{"compound": "AgCu₃ intermetallic", "space_group": "P4/nmm", "system": "(100)-oriented surface, 4.1 Å slab", "method": "r2SCAN", "density of states within about 0.2 eV of the Fermi level [states/eV per atom]": 0.297}
{"compound": "Y₂NiSiO₆", "space_group": "C2/c", "method": "r²SCAN+U", "net moment [μB/atom]": 0.0}
{"compound": "indium niobium vanadium chloride (In₂Nb₆VCl₁₈)", "space_group": "R3̄", "method": "r²SCAN+U", "bulk over shear modulus": 2.07, "longitudinal sound speed [km/s]": 3.62, "transverse sound speed [km/s]": 1.96, "mean sound speed [km/s]": 2.19, "Debye temperature [K]": 230, "minimum lattice thermal conductivity [W/(m K)]": 0.52}
{"compound": "Sr2Pd4ZnSi3", "space_group": "P-4m2", "method": "r2SCAN", "superconducting gap [meV]": 0.39, "gap spread [%]": 44, "London penetration depth [nm]": 55, "coherence length [nm]": 180, "Sommerfeld coefficient with phonon enhancement [mJ/(K² mol of formula units)]": 19, "states of both spins at Fermi level [per eV per atom]": 0.48}
{"compound": "Rh₉Ir₂Pt intermetallic", "space_group": "P4/mmm", "method": "r2SCAN", "resistivity times mean free path along worst axis [×10⁻¹⁶ Ω m²]": 5.46}
{"compound": "RuSn₂ intermetallic", "space_group": "I4/mcm", "system": "biaxial ε_∥ = -2%, (110) plane", "experiment": "unstrained RuSn2 (I4/mcm): volume = 19.37 Å³/atom (diffraction)", "method": "PET-OMAD-S (machine-learned potential)", "volume [Å³/atom]": 19}
{"compound": "gallium selenide (Ga₇Se₁₀)", "space_group": "R32", "system": "F_Se, defect on 9d at 0.59, 0, 0, under the growth conditions where it forms most easily", "method": "r²SCAN+rVV10 with HSE06 band edges", "remark": "further charges may be stable", "formation energy with Fermi level at valence band top (charge +1) [eV]": 0.19, "formation energy with Fermi level at valence band top (charge 0) [eV]": 1.60, "formation energy with Fermi level at valence band top (charge -1) [eV]": 2.96}
{"compound": "uranium cobalt silicide (UCo₂Si₂)", "space_group": "P4/nmm", "method": "PET-OMat-S (machine-learned potential)", "volume [Å³/atom]": 14}
{"compound": "Ag2Sc2PuS6", "space_group": "C2/m", "method": "r2SCAN", "field gradient Vzz (Ag) [×10²¹ V/m²]": -9.77, "field gradient's asymmetry (Ag)": 0.51, "field gradient Vzz (Sc) [×10²¹ V/m²]": 1.05, "field gradient's asymmetry (Sc)": 0.44, "quadrupole coupling size (Sc) [MHz]": 5.58, "highest NQR line (Sc) [MHz]": 1.17}
{"compound": "HfTiRh6In4", "space_group": "Amm2", "system": "-2% biaxial strain in the (001) plane", "method": "r2SCAN", "volume [Å³/atom]": 16}
{"compound": "cubic double perovskite Ba₂YRuO₆", "experiment": "Curie-Weiss temperature = -571 K", "method": "r2SCAN", "Curie Weiss temperature [K]": -265}
{"compound": "GdOBr", "space_group": "P4/nmm", "method": "HSE06", "calculated least direct gap [eV]": 5.56}
{"compound": "Heusler Co₂MnGa", "experiment": "ordered moment = 3 μB (L21, for Mn)", "method": "LDA", "density of states within about 0.2 eV of the Fermi level [states/eV per atom]": 0.522, "mean Fermi velocity [10⁵ m/s]": 1.818, "spin polarisation near the Fermi level [%]": 84.96, "largest spin moment on one atom [μB]": 2.509}
{"compound": "Au3Sr on amorphous HfO2", "method": "r²SCAN with HSE06 band edges", "remark": "a learned potential made the glass; doubtful", "hole barrier [eV]": 4.34}
{"compound": "silver nickel telluride (AgNiTe)", "space_group": "F4̄3m", "method": "r2SCAN", "electrons per atom (filled shells, Te 5p)": 4.5, "band centre from the Fermi level (filled shells, Te 5p) [eV]": -4.27}
{"compound": "Ba₂As₂O₇", "space_group": "P1̄", "method": "PBE0", "calculated band gap [eV]": 6.4}